First-principles data

| Formula | Symmetry | System | lab value | Method | Remark | Result |
|---|---|---|---|---|---|---|
| RuNiGe₂ | P4/mmm, no. 123 | - | - | GGA-PBEsol | - | softest optical mode frequency at q = 0 (negative if unstable) 105.2 cm⁻¹ |
| CsNa₂Cu₃As₂ | R-3m, no. 166 | - | - | r2SCAN+rVV10 | - | magnetization M 0.00 Bohr magnetons per atom |
| Li₂CeAs₂ | P-3m1, no. 164 | - | - | GGA-PBE | - | calculated minimum direct band gap 0.67 eV |
| magnesium thiocyanate | C2/m, no. 12 | - | - | r²SCAN | - | ΔEf -0.30 eV/atom |
| K₂Pt₃Si₂S₈ | C2/m, no. 12 | - | - | r2SCAN+rVV10 | - | magnetization M 0.00 Bohr magnetons per atom |
| ScAlN₂ | R-3m, no. 166 | - | - | GGA-PBEsol | - | softest optical mode frequency at q = 0 (negative if unstable) 217.2 cm⁻¹; ε∞ (isotropic average) 8.047; mean long-wavelength refractive index 2.837; Δn (ne − no) -0.026 |
| defect chalcopyrite HgAl₂S₄ | - | - | volume = 22.07 Å³/atom (diffraction) | r2SCAN+rVV10 | - | cell volume per atom 22.3 A^3/atom |
| TaRuP | F-43m, no. 216 | - | - | r²SCAN | - | volumetric mass density 10.55 g/cm^3; ΔE vs. competing phases 223 meV per atom; E_coh 6.50 eV/atom |
| alpha-beryllium sulfate | - | - | - | r²SCAN | - | electron Fröhlich coupling constant α 1.63; binding energy of the large electron polaron 195.1 meV; average LO phonon energy 117 meV; electronic dielectric constant used for the polaron calculation 2.34; static dielectric constant used in the polaron calculation 4.3 |
| WNiP | P-62m | - | - | r²SCAN | - | volumetric mass density 12.45 g/cm^3; E_coh 5.69 eV/atom; Fermi-level density of states 0.80 per eV per atom |
| Zr₂Ag | I4/mmm, no. 139 | +1.5% biaxial strain in (001), no Poisson relaxation | - | PET-OMat-S (machine-learned potential) | without LO-TO splitting | highest optical phonon frequency at Γ 188 cm⁻¹ |
| ThIrPN | P4/nmm, no. 129 | non-spin-polarized | - | r²SCAN | - | calculated energy gap 0.00 eV |
| half-Heusler LiMgAs | - | under an applied pressure of 10 GPa | - | GGA-PBEsol | without LO-TO splitting | highest optical phonon frequency at Γ 398 cm⁻¹ |
| Hg4SbTe3 | P-43m | - | - | r2SCAN+rVV10 | - | volumetric mass density 7.91 g/cm^3; ΔE vs. competing phases 79 meV per atom; E_coh 1.68 eV/atom; Fermi-level density of states 0.42 per eV per atom |
| Pb₂BrF₃ | C2/m, no. 12 | - | - | r²SCAN | - | volumetric mass density 7.44 g/cm^3; ΔE vs. competing phases 16 meV per atom; E_coh 3.80 eV/atom |
| TiSnS₄ | P2/m, no. 10 | nanosheet, 2-layer | - | vdW-DF-cx | - | energy of cleavage 0.44 J m-2 |